Simulation summary

## InB4N2As3 [R3m]
rev-vdW-DF2 results
E_form: 0.10 eV per atom

## RhIn2 [Fm-3m]
r2SCAN+D3(BJ)-ATM results
E_form: -0.40 eV per atom

## monoclinic Pb₂TeO₅ [C2/c, No. 15]
r²SCAN results
E_form: -1.25 eV per atom

## beta-Ba₂TiO₄
r2SCAN+D4 results
E_form: -3.33 eV per atom
observed: formation enthalpy -2243 kJ/mol